Calculated properties

r²SCAN gives Y2ScGe2 (yttrium scandium germanide) (space group P4/mbm) a V/N of 22.9 A^3/atom.
r²SCAN gives palladium ditelluride (PdTe2) (space group P63mc) a V/N of 26.4 A^3/atom. Experimentally, PdTe2 (P-3m1) has a volume of 23.90 Å³/atom (113 K, diffraction).
rev-vdW-DF2 predicts that ZrMo2SnSe8 (space group P2/m) (at 1 GPa) has a V/N of 22.3 A^3/atom.
r²SCAN predicts that Sc3HfIr4 (space group I4/mmm) has a V/N of 16.9 A^3/atom.